Computed values

When tetragonal CuSrSF (space group P4/nmm) is calculated with r2SCAN, the volume is 16.8 Å³ per atom. In the lab, CuSrSF (P4/nmm) shows a volume of 16.94 Å³/atom (diffraction).
We ran r2SCAN on orthorhombic VTi3C2 (space group Imma) and found that its elastic constant (C11) is 398 GPa, its elastic constant (C12) is 111 GPa, its elastic constant (C13) is 97.9 GPa, its elastic constant (C22) is 406 GPa, its elastic constant (C23) is 75.5 GPa and its elastic constant (C33) is 418 GPa.
We ran r2SCAN+rVV10 on monoclinic Zn3PBr2F (space group Pm) and found that its electrons per atom (filled shells, Zn 3d) is 10, its band centre from the valence band top (filled shells, Zn 3d) is -6.51 eV, its electrons per atom (filled shells, P 3p) is 4.7, its band centre from the valence band top (filled shells, P 3p) is -2.02 eV, its electrons per atom (filled shells, Br 4p) is 5.6 and its band centre from the valence band top (filled shells, Br 4p) is -3.40 eV.
We ran r2SCAN on tetragonal SnAgCa2 (space group P4/mmm) and found that its energy of formation is -0.54 eV per atom.
When trigonal ZrHfO (space group P3m1) is calculated with r2SCAN, the interband ε2 (3 eV) is 12 and the interband ε2 (5 eV) is 6.9.
We ran r2SCAN on orthorhombic NbHfAs2Te2 (space group Imm2) and found that its reflectance (450 nm) is 46 %, its reflectance (550 nm) is 44 %, its reflectance (633 nm) is 43 % and its reflectance (650 nm) is 42 %.
When orthorhombic AuEr2 (space group Pnma) is calculated with r2SCAN, the elastic constant (C11) is 91.7 GPa, the elastic constant (C12) is 48.4 GPa, the elastic constant (C13) is 59.4 GPa, the elastic constant (C22) is 119 GPa, the elastic constant (C23) is 56.3 GPa and the elastic constant (C33) is 124 GPa.
When rhombohedral CrLi3H6 (space group R-3c) is calculated with r2SCAN, the mean Bader basin volume (Li) is 3.7 Å³, the mean Bader basin volume (Cr) is 11.4 Å³ and the mean Bader basin volume (H) is 11.2 Å³.
When rhombohedral Pd2Te3 (space group R-3c) is calculated with HSE06, the computed band gap with spin-orbit coupling is 0.00 eV.
When monoclinic Cu6As4S9 (space group P21) (temperature: 300) is calculated with Boltzmann equation in r2SCAN+rVV10, the mean lattice thermal conductivity at 300 K by the Boltzmann equation in r2SCAN is 3.04 W/(m K), the lattice thermal conductivity in its worst direction at 300 K by the Boltzmann equation in r2SCAN is 2.80 W/(m K), the ratio of the best direction's lattice thermal conductivity to the worst's at 300 K by the Boltzmann equation in r2SCAN is 1.14, the mean width of the phonons, as a share of their frequency, in r2SCAN with dispersion forces at 300 K is 2.8 % and the share of the lattice thermal conductivity that is tunnelling between modes in r2SCAN with dispersion forces at 300 K is 9.00 %.
We ran r2SCAN+rVV10 on rhombohedral ZnRb6Br8 (space group R-3) and found that its computed band gap is 3.97 eV.
We ran r2SCAN on monoclinic Nb2SrO6 (space group C2/m) (T/K = 600) and found that its median free path (heat carriers) is 8.9 nm, its median speed (heat carriers) is 2.9 km/s and its median lifetime (heat carriers) is 3.2 ps.
We ran r2SCAN on a neutral Zn antisite on the Pt site (8-fold site) in tetragonal InZn4Pt3La2 (space group P-4m2) (simulation box of 30 atoms) and found that its density of states within about 0.4 eV of the Fermi level is 0.521 states/eV per atom.
When orthorhombic TaHf (space group Cmmm) is calculated with r2SCAN, the net moment is 0.00 μB per atom.
When P63/mmc VP(10-10) on Fddd TiGe2(111) is calculated with r2SCAN+rVV10, the work of separation is 1.99 J/m², the shortest distance across is 2.30 Å and the contact potential is 0.454 eV.
When triclinic Hg2LiRbF8 (space group P-1) is calculated with HSE06, the computed least direct gap is 2.36 eV and the computed band gap with spin-orbit coupling is 2.19 eV.
We ran r2SCAN on rhombohedral Nb6SrK2Cl18 (space group R-3) and found that its mean Bader basin volume (K) is 23.2 Å³, its mean Bader basin volume (Sr) is 19.4 Å³, its mean Bader basin volume (Nb) is 13.8 Å³ and its mean Bader basin volume (Cl) is 28.7 Å³.
We ran LDA on monoclinic ordered PbSe1.25S0.75 (space group Cm) and found that its density of states within about 0.4 eV of the Fermi level is 0.650 states/eV per atom, its shear modulus (Hill average) is 13.62 GPa, its Young's modulus (Hill average) is 35.50 GPa, its highest zone-centre vibration of the computed cell is 243.7 cm⁻¹, its Poisson's ratio (Hill average) is 0.303 and its longitudinal speed of sound in a polycrystal is 2.603 km/s.
We ran PBEsol on Mg4IrPtAl2 (space group P-6m2) (at 4 GPa) and found that its reflectance at 589 nm is 52.51 %, its refractive index at 589 nm is 3.177, its extinction coefficient at 589 nm is 3.052, its refractive index at 193 nm is 1.293 and its extinction coefficient at 193 nm is 1.812.
When monoclinic GaSc6As2Se3 (space group C2/m) is calculated with r2SCAN, the interband ε2 (3 eV) is 8.5 and the interband ε2 (5 eV) is 8.6.
When tetragonal ordered Ta0.5Nb0.5Al3 (space group P4/mmm) (keeping the TaNbW6 lattice) is calculated with r2SCAN, the mean distance to the nearest neighbour is 2.764 Å and the mean distance from the Al site to its 8 nearest neighbours is 2.767 Å.
When MgAl2O4(100)/Cu2ZnSnSe4(001), fit 2 is calculated with r2SCAN+rVV10 with HSE06 band edges, the valence offset (film less substrate) is -3.64 eV and the conduction offset (film less substrate) is 2.87 eV.
We ran WC on hexagonal GaPt2Sc (space group P63/mmc) and found that its computed band gap is 0.00 eV.
We ran r2SCAN on TbScGe (space group I4/mmm) and found that its mean interband ε2 from 800 to 2500 nm is 15.
When cubic ZrRu2Ge (space group Fm-3m) (T/K = 300) is calculated with r2SCAN, the cubic forces at classical thermal displacements percent of harmonic is 10, the four phonon percent of heat carrying phonons scattering is 11 and the tunnelling percent of conductivity is 1.
When tetragonal VTaSi2As2 (space group P4mm) is calculated with N12-SX, the computed band gap is 0.00 eV.
When the (100) surface of BaMgS2 (space group Pnma) (3.6 Å film) is calculated with r2SCAN, the surface ionization energy is 4.86 eV.
We ran r2SCAN on orthorhombic Mn2SiB2 (space group Cmmm) and found that its log moment slope with log volume is 2.13 and its hydrostatic bulk modulus is 161 GPa.
We ran PBEsol on trigonal WNb4C2N3 (space group P3m1) and found that its energy of formation is -0.75 eV per atom.
When monoclinic C17H13N (space group C2/c) is calculated with r2SCAN+rVV10, the mean electron mass is 3.00 electron masses.
When hexagonal Nb4GeB2P (space group P-6m2) is calculated with r2SCAN, the mean interband ε2 from 800 to 2500 nm is 26.
We ran r2SCAN with HSE06 band edges on Ba vacancy in BaSc2Si3O10 (space group P21/m) (remark: further charges may be stable) and found that its emission width at 300 K (electron capture at charge -1) is 0.79 eV.